First-principles data

According to HSE06, TiHf2VO8 in C222 (+1% biaxial strain in the (100) plane) has a total magnetic moment per atom of 0.08 μB per atom.

According to r²SCAN, NpCr2Si2C in P4/mmm has a total magnetic moment per atom of 1.20 μB per atom.

At the r²SCAN level, Li₂B₂S₅ in Cmcm shows a total magnetic moment per atom of 0.00 μB per atom.

At the r²SCAN level, V(AsO₃)(O₂) in Cc shows a total magnetic moment per atom of 0.00 μB per atom.

At the r²SCAN level, NbVPd₂ in P4/mmm shows a total magnetic moment per atom of 0.00 μB per atom.

At the r²SCAN level, CaCr₂Bi₂ in Pmma shows a total magnetic moment per atom of 0.00 μB per atom.

At the r2SCAN+U level, Hg₃NpSe₂Cl₆ in C2/m shows a total magnetic moment per atom of 0.25 μB per atom.

According to r²SCAN, ZrCoNiGa in F4̄3m has a total magnetic moment per atom of 0.50 μB per atom.

At the r²SCAN level, BaAuF₆ in P1̄ shows a total magnetic moment per atom of 0.00 μB per atom.

At the r2SCAN+rVV10 level, Na₂NpTe₃ in C2/m shows a total magnetic moment per atom of 0.00 μB per atom.

According to r2SCAN+U, Ni₆OF₁₁ in Cm has a total magnetic moment per atom of 0.00 μB per atom.

According to r²SCAN, Ag₃O₂(CO₃)₂ in P2₁/c has a total magnetic moment per atom of 0.00 μB per atom.

According to r²SCAN, Hf₂Cr₃Co in C2/m has a total magnetic moment per atom of 0.44 μB per atom.

At the r2SCAN+U level, Pu₂TeF₄ in R3̄m shows a total magnetic moment per atom of 0.00 μB per atom.

At the r2SCAN+U level, NaGaUCl₆ in P3̄1c shows a total magnetic moment per atom of 0.22 μB per atom.

At the SCAN+rVV10 level, O in P4₁2₁2 (at a pressure of 6 GPa) shows a total magnetic moment per atom of 1.00 μB per atom.

According to r²SCAN, Sr2Rh3P3 in Immm has a total magnetic moment per atom of 0.00 μB per atom.

According to r²SCAN, Fe₂AuAl in P4mm has a total magnetic moment per atom of 1.31 μB per atom.

As measured, Co2MnGe (Fm-3m) has a saturation moment per atom of 1.232 μB. According to r²SCAN, Co₂MnGe in P4/mmm has a total magnetic moment per atom of 1.25 μB per atom.

According to r2SCAN+rVV10, K₅AmTaP₄ in Cc has a total magnetic moment per atom of 0.64 μB per atom.

According to r²SCAN, Y₃InN in Pm3̄m has a total magnetic moment per atom of 0.00 μB per atom.

At the r²SCAN level, FeRuSb4 in P2/m shows a total magnetic moment per atom of 0.00 μB per atom.

At the r²SCAN level, BaCoAuP in P4/nmm shows a total magnetic moment per atom of 0.18 μB per atom.

According to r²SCAN, Ba₂Sr₃GaAl₅ in P6̄m2 has a total magnetic moment per atom of 0.02 μB per atom.